NiVSb2 (P63/mmc) by DFT (r2SCAN) → K0 120 GPa
Au2Ag3Ba3 (P-62m) by DFT (r2SCAN) → K0 30 GPa
ZrMn2CdO6 (R3) by DFT-PBEsol → K0 160 GPa
NbHfC2 (P4/mmm) by MACE-MPA-0 (machine-learned potential) → K0 301 GPa
LaPtZn2Al (Imm2) by DFT (r2SCAN) → K0 93 GPa
CuAgCdSnS4 (I-4) by DFT-PBEsol → K0 68 GPa
IrMgLa2O6 (P2_1/c) by DFT (r2SCAN) → K0 159 GPa
Sc6C2Sb3 (I4/mmm) by DFT (r2SCAN) → K0 83 GPa
Ga4Zn3CuLa2 (P-4m2) by DFT (r2SCAN) → K0 83 GPa
SnGaCu4 (Cmcm) by DFT (r2SCAN) → K0 122 GPa
zircon VDyO4 by rev-vdW-DF2 → K0 138 GPa; vs measured: bulk modulus 118 GPa (powder, high-pressure X-ray diffraction in boron nitride)
IrCoCrV (Pmmm) by DFT (r2SCAN) → K0 214 GPa
Mn4Ni (I4/m) by SevenNet-l3i5 (machine-learned potential) → K0 284 GPa
Sr4FeIrO8 (Cmmm) by DFT (r2SCAN) → K0 128 GPa
Ti3TaSe6Te2 (P2/m) by rVV10 → K0 37 GPa
VRhIn2Zn2O9 (Cmcm) by DFT (r2SCAN) → K0 183 GPa
Zr5Pb3Sb (P63/mcm) by DFT (r2SCAN) → K0 105 GPa
BeAlTiO3(BO3) (R3) by r²SCAN+U → K0 213 GPa
V(PO4)F (C2/c) by r²SCAN+U → K0 80 GPa
Sn2GaNi20B6 (Fm-3m) by DFT (r2SCAN) → K0 232 GPa
DyCrTeO6 (P-31c) by r²SCAN+U → K0 166 GPa
Cd2PbRb2S4 (C2/m) by PET-MAD-S 1.6 (machine-learned potential) → K0 29 GPa
Hf3Fe4Al (P4/mmm) by DFT (r2SCAN) → K0 152 GPa
Cu5Y (F-43m) by DFT (r2SCAN) → K0 121 GPa
ThSrCs2Se4 (P2/m) by r²SCAN+rVV10 → K0 34 GPa
W3Zr2Si4 (P2_1/c) by DFT (r2SCAN) → K0 212 GPa
AlTb16P15 (Im-3m) by DFT-PBEsol → K0 90 GPa
HfRb2Cl6 (P-3m1) by DFT-PBEsol → K0 13 GPa
CuTiGe (Pnma) by DFT (r2SCAN) → K0 148 GPa
VNiZn (Pmmn) by DFT (r2SCAN) → K0 159 GPa
RbBiGeS4 (P21/c) by r²SCAN+rVV10 → K0 22 GPa
InAuLa2 (Fm-3m) by DFT (r2SCAN) → K0 57 GPa